Simulation summary

We ran r²SCAN+rVV10 on HfZrBiSb in P-6m2 and found that its shear modulus μ is 46.3 GPa, its Young's modulus is 120 GPa, its Poisson's ratio is 0.30, its ρ is 9.92 g/cm³, its bulk modulus B is 98.6 GPa and its A^U is 2.0.
When kingstonite (Rh<sub>3</sub>S<sub>4</sub>) is calculated with r²SCAN, the shear modulus μ is 80.6 GPa, the Young's modulus is 207 GPa, the Poisson's ratio is 0.28, the ρ is 6.48 g/cm³, the bulk modulus B is 159 GPa and the A^U is 0.18.
We ran r²SCAN on Sr<sub>2</sub>Ru<sub>2</sub>Si<sub>2</sub>B in C2/m and found that its shear modulus μ is 43.4 GPa, its Young's modulus is 107 GPa, its Poisson's ratio is 0.23, its ρ is 5.16 g/cm³, its bulk modulus B is 60.0 GPa and its A^U is 1.0.
When γ-Cu<sub>2</sub>V<sub>2</sub>O<sub>7</sub> is calculated with r²SCAN+U, the shear modulus μ is 40 GPa and the Young's modulus is 103 GPa.
In experiments on CrF2 (P21/c), the density is 3.79 g/cm³ (monoclinic). When CrF2 in P21/c is calculated with r²SCAN+U, the shear modulus μ is 21.4 GPa, the Young's modulus is 57.9 GPa, the Poisson's ratio is 0.35, the ρ is 3.81 g/cm³, the bulk modulus B is 63.8 GPa and the A^U is 5.5.
We ran r²SCAN on Pb2YSbO6 in C2/c and found that its shear modulus μ is 57.5 GPa, its Young's modulus is 148 GPa, its Poisson's ratio is 0.29, its ρ is 8.28 g/cm³, its bulk modulus B is 114 GPa and its A^U is 0.44.
We ran r²SCAN+rVV10 on BaCaAuSb in F-43m and found that its shear modulus μ is 14.2 GPa, its Young's modulus is 38.3 GPa, its Poisson's ratio is 0.35, its ρ is 6.79 g/cm³, its bulk modulus B is 42.4 GPa and its A^U is 2.7.
When In<sub>4</sub>GeSb<sub>4</sub> in I4/m is calculated with r²SCAN+rVV10, the shear modulus μ is 5 GPa and the Young's modulus is 15 GPa.
We ran r²SCAN on TbTi4N6 in C2/m, #12 and found that its shear modulus μ is 134 GPa and its Young's modulus is 332 GPa.
We ran r²SCAN on SrCa<sub>5</sub>Au<sub>6</sub> in Cmmm and found that its shear modulus μ is 21.2 GPa, its Young's modulus is 56.2 GPa, its Poisson's ratio is 0.32, its ρ is 8.43 g/cm³, its bulk modulus B is 53.2 GPa and its A^U is 0.03.
We ran r²SCAN+U on Mg8Ni15PtO24 in Cmm2 and found that its shear modulus μ is 106 GPa and its Young's modulus is 269 GPa.
We ran r²SCAN on Cu<sub>7</sub>Be<sub>6</sub> in I4/mmm and found that its shear modulus μ is 78 GPa and its Young's modulus is 200 GPa.
When C<sub>6</sub>H<sub>18</sub>SSi<sub>2</sub> in C2/c is calculated with r²SCAN+rVV10, the shear modulus μ is 2.9 GPa, the Young's modulus is 7.7 GPa, the Poisson's ratio is 0.32, the ρ is 1.11 g/cm³, the bulk modulus B is 6.8 GPa and the A^U is 6.6.
We ran r²SCAN+rVV10 on PtSn<sub>2</sub>Bi<sub>2</sub>Se<sub>2</sub> in C2/m and found that its shear modulus μ is 14.6 GPa, its Young's modulus is 38.5 GPa, its Poisson's ratio is 0.32, its ρ is 8.85 g/cm³, its bulk modulus B is 33.8 GPa and its A^U is 2.3.
When Zr<sub>5</sub>N<sub>6</sub> in C2/m is calculated with GGA-PBEsol, the shear modulus μ is 149 GPa and the Young's modulus is 366 GPa.
We ran r²SCAN+U on YCuO<sub>3</sub> in Pnma and found that its shear modulus μ is 67 GPa and its Young's modulus is 174 GPa.
When Nb<sub>2</sub>PtCu in P4/mmm is calculated with r²SCAN, the shear modulus μ is 75.1 GPa, the Young's modulus is 201 GPa, the Poisson's ratio is 0.34, the ρ is 11.9 g/cm³, the bulk modulus B is 208 GPa and the A^U is 2.1.
We ran r²SCAN on Hf<sub>4</sub>SiC<sub>2</sub> in Cmcm and found that its shear modulus μ is 116 GPa and its Young's modulus is 288 GPa.
When Sc2O3 (Ia-3) is measured, the shear modulus is 90.52 GPa (sonic resonance), the Young's modulus is 228 GPa (polycrystal, 99.8% dense, ultrasonic pulse-echo), the Poisson's ratio is 0.288 (polycrystal, 99.8% dense, ultrasonic pulse-echo) and the bulk modulus is 198 GPa (single crystal, equation of state). When Sc2O3 (cubic, Ia-3) is measured, the density is 3.864 g/cm³ (298 K). We ran r²SCAN on Gd2S3-type Sc<sub>2</sub>O<sub>3</sub> in Pnma and found that its shear modulus μ is 81.7 GPa, its Young's modulus is 213 GPa, its Poisson's ratio is 0.30, its ρ is 4.44 g/cm³, its bulk modulus B is 175 GPa and its A^U is 1.0.
When Sr<sub>4</sub>Pd in Pm-3m is calculated with r²SCAN, the shear modulus μ is 12.0 GPa, the Young's modulus is 30.0 GPa, the Poisson's ratio is 0.25, the ρ is 3.33 g/cm³, the bulk modulus B is 20.2 GPa and the A^U is 0.03.
Measurements on Ba2Sb (I4/mmm) find a density of 5.23 g/cm³ (La2Sb type, X-ray diffraction). When Ba<sub>2</sub>Sb in I4/mmm is calculated with r²SCAN+rVV10, the shear modulus μ is 16.7 GPa, the Young's modulus is 41.4 GPa, the Poisson's ratio is 0.24, the ρ is 5.15 g/cm³, the bulk modulus B is 25.8 GPa and the A^U is 0.38.
When Fe<sub>4</sub>CoSiB<sub>2</sub> in I4/mcm is calculated with r²SCAN, the shear modulus μ is 110 GPa and the Young's modulus is 281 GPa.
We ran r²SCAN on Zr<sub>6</sub>Ga<sub>3</sub>C<sub>2</sub>N in C2/m and found that its shear modulus μ is 87.5 GPa, its Young's modulus is 217 GPa, its Poisson's ratio is 0.24, its ρ is 6.63 g/cm³, its bulk modulus B is 139 GPa and its A^U is 0.85.
We ran r²SCAN on Ba<sub>2</sub>PtZn<sub>2</sub> in C2/m and found that its shear modulus μ is 13.2 GPa, its Young's modulus is 34.7 GPa, its Poisson's ratio is 0.32, its ρ is 6.68 g/cm³, its bulk modulus B is 30.5 GPa and its A^U is 0.32.
We ran r²SCAN+rVV10 on SrRhSb<sub>2</sub> in Cmcm and found that its shear modulus μ is 24.2 GPa, its Young's modulus is 65.2 GPa, its Poisson's ratio is 0.35, its ρ is 7.03 g/cm³, its bulk modulus B is 70.9 GPa and its A^U is 0.12.
When Rb<sub>2</sub>Ti<sub>2</sub>Nb<sub>5</sub>O<sub>10</sub> in I4/mmm is calculated with r²SCAN, the shear modulus μ is 59 GPa and the Young's modulus is 151 GPa.
When MoS2 (P63/mmc) is measured, the Young's modulus is 330 GPa (suspended thin sheets, average), the density is 4.998 g/cm³ (molybdenite, 299 K) and the bulk modulus is 53.4 GPa. When 2H-MoS<sub>2</sub> is calculated with r²SCAN+rVV10, the shear modulus μ is 39.5 GPa, the Young's modulus is 96.5 GPa, the Poisson's ratio is 0.22, the ρ is 4.90 g/cm³, the bulk modulus B is 40.3 GPa and the A^U is 5.5.
When MgZrZn<sub>10</sub> in Pmmm is calculated with r²SCAN, the shear modulus μ is 54.8 GPa, the Young's modulus is 138 GPa, the Poisson's ratio is 0.26, the ρ is 6.82 g/cm³, the bulk modulus B is 94.5 GPa and the A^U is 0.26.
When orthorhombic MnCoSi is calculated with r²SCAN, the shear modulus μ is 93.0 GPa, the Young's modulus is 236 GPa, the Poisson's ratio is 0.27, the ρ is 6.55 g/cm³, the bulk modulus B is 163 GPa and the A^U is 0.34.
When Na<sub>4</sub>Cu<sub>3</sub>FeO<sub>8</sub> in P-1 is calculated with r²SCAN+U, the shear modulus μ is 53 GPa and the Young's modulus is 133 GPa.
We ran r²SCAN on Mg2Ru5GaB2 in Pmc21 and found that its shear modulus μ is 82.8 GPa, its Young's modulus is 218 GPa, its Poisson's ratio is 0.32, its ρ is 8.37 g/cm³, its bulk modulus B is 198 GPa and its A^U is 0.30.
When SrLaRhO4 in I4mm is calculated with r²SCAN, the shear modulus μ is 68.6 GPa, the Young's modulus is 180 GPa, the Poisson's ratio is 0.31, the ρ is 6.72 g/cm³, the bulk modulus B is 157 GPa and the A^U is 1.4.